Computed values

crystal & space group & system & method & remark & result & observed \\
\hline
indium monophosphide & - & +1.5% uniaxial strain along [001] & SCAN & - & hole effective mass (harmonic mean over directions) 0.153 m_0; energy difference ΔE with respect to the unstrained lattice 1.169 meV/atom; σ (uniaxial, tension positive) 1.160 GPa & unstrained InP (zincblende, F-43m): hole mass = 0.6 m_e \\
Ag$_2$ReO$_4$ & I$\bar{4}$2m & - & r2SCAN & - & magnetic moment per atom 0.00 μB per atom & - \\
B11 ZrAg & - & at 9 GPa & r2SCAN & - & near-Fermi-level density of states (DOS, window half-width ≈ 0.2 eV) 0.503 states/eV per atom; average electron speed at the Fermi level 5.414 10⁵ m/s; direction-averaged Drude plasma frequency 4.779 eV; bare in-plane plasma frequency ω$_p$,ab 4.914 eV; ħω_p,c 4.498 eV; mean ρ$_0$ × λ over crystal directions 12.60 10⁻¹⁶ Ω m² & - \\
KMnBi & P4/nmm & - & r2SCAN+rVV10 & - & cell volume per atom 30.6 Å³ per atom & - \\
LuCuSe$_2$ & P3m1 & - & DD-r2SCANH with spin-orbit coupling & - & theoretical band-gap energy 2.01 eV & - \\
Be2SiO4 & I-42d & - & r2SCAN & - & cell volume per atom 8.1 Å³ per atom & Be2SiO4 (R-3): volume = 8.82 Å³/atom (diffraction) \\
lithium titanium oxyphosphate & P2$_1$/c & - & r2SCAN & - & cell volume per atom 11.0 Å³ per atom & LiTiO(PO4) (Pnma): volume = 10.67 Å³/atom (diffraction) \\
MoIr & P$\bar{3}$m1 & - & r2SCAN & - & near-Fermi-level density of states (DOS, window half-width ≈ 0.2 eV) 0.724 states/eV per atom; average electron speed at the Fermi level 5.212 10⁵ m/s; direction-averaged Drude plasma frequency 6.636 eV; bare in-plane plasma frequency ω$_p$,ab 7.343 eV; ħω_p,c 4.925 eV; mean ρ$_0$ × λ over crystal directions 7.110 10⁻¹⁶ Ω m² & - \\
β1-trinickel silicide & - & - & PBE & - & crystallographic density D$_x$ 7.87 g cm⁻³; energy relative to competing phases -20 meV/atom; cohesive energy per atom 5.16 eV atom⁻¹; DOS at E$_F$ 0.51 per eV per atom & density = 7.91 g/cm³ (X-ray) \\
CuCd2AlTe4 & I-42m & - & DD-r2SCANH with spin-orbit coupling & - & theoretical band-gap energy 1.78 eV & - \\
PtGeS & Pmn2$_1$ & - & r2SCAN & - & cell volume per atom 17.7 Å³ per atom & - \\
Mg$_2$IrH$_4$ & Imm2 & - & r2SCAN & - & magnetic moment per atom 0.00 μB per atom & - \\
Au & Fm-3m & at 8 GPa & PBEsol & - & cell volume per atom 16.3 Å³ per atom & Au (Fm-3m) at ambient pressure: volume = 16.96 Å³/atom (diffraction) \\
Li$_4$Cd$_3$ZnP$_4$ & I$\bar{4}$2m & - & r2SCAN & - & ΔE$_f$ -0.59 eV atom⁻¹ & - \\
HoBeSi & P6$_3$/mmc & - & r2SCAN & - & cell volume per atom 17.2 Å³ per atom & - \\
pyrite-type zinc disulfide & - & - & HSE06@PBE & - & theoretical band-gap energy 2.47 eV & band gap = 2.7 eV \\
Cu$_2$AlInTe$_4$ & I$\bar{4}$ & - & PBEsol & doubtful: differences from other cells or methods may come from unequal k-meshes, smearings or other settings & mean coefficient of linear thermal expansion at T = 300 K 6.868 ppm/°C; thermodynamic Grüneisen parameter γ$_{th}$ at 300 K 0.796 & - \\
Janus SnSSe & - & - & PBE+D3(BJ) & - & wavenumber of the lowest-lying optical phonon at the Brillouin zone centre (negative if imaginary) 142.7 1/cm & - \\
BeIn$_2$At$_4$ & P2$_1$ & - & r2SCAN+rVV10 & - & magnetic moment per atom 0.00 μB per atom & - \\
CsAuBr2Cl & I4/mmm, no. 139 & - & r2SCAN+rVV10 & - & crystallographic density D$_x$ 5.47 g cm⁻³; energy relative to competing phases -3 meV/atom; cohesive energy per atom 2.90 eV atom⁻¹ & - \\
Heusler LiPd2Ge & Fm-3m & - & PBEsol & - & wavenumber of the lowest-lying optical phonon at the Brillouin zone centre (negative if imaginary) 130.1 1/cm & - \\
Ni3MnO4 & C2/m & - & r2SCAN+U & - & cell volume per atom 9.6 Å³ per atom & - \\
Cs$_2$AgYCl$_6$ & Fm$\bar{3}$m & - & r2SCAN & - & cell volume per atom 30.8 Å³ per atom & - \\
Sc2BeBC2 & Imm2 & - & r2SCAN & - & crystallographic density D$_x$ 3.89 g cm⁻³; energy relative to competing phases 14 meV/atom; cohesive energy per atom 6.18 eV atom⁻¹; DOS at E$_F$ 0.25 per eV per atom & - \\
gamma-FeO(OH) & Cmc21 & - & r2SCAN+rVV10 & - & theoretical band-gap energy 1.45 eV & - \\
Y2C & R-3m & at 3 GPa & PBEsol & - & theoretical band-gap energy 0.00 eV & Y2C (R-3m) at ambient pressure: band gap = 0 eV (metallic, no gap) \\
wurtzite cuprous hydride & - & - & r2SCAN & - & crystallographic density D$_x$ 6.81 g cm⁻³; energy relative to competing phases 116 meV/atom; cohesive energy per atom 3.00 eV atom⁻¹ & density = 6.39 g/cm³ (wurtzite) \\
MnBe2 & Fd-3m & - & r2SCAN & - & cell volume per atom 9.3 Å³ per atom & - \\
Ca$_2$PI & R$\bar{3}$m & - & HSE06 & - & theoretical direct band gap 2.76 eV; crystallographic density D$_x$ 3.31 g cm⁻³; energy relative to competing phases -58 meV/atom & - \\
NaSc(SO4)2 & R3, no. 146 & - & HSE06 & - & theoretical band-gap energy 6.79 eV & - \\
Mg3TaON3 & Cm & - & HSE06 & - & theoretical direct band gap 2.07 eV; theoretical band gap including spin-orbit coupling 1.96 eV & - \\
LiCa2Mg & Fm-3m & - & r2SCAN & - & magnetic moment per atom 0.00 μB per atom & - \\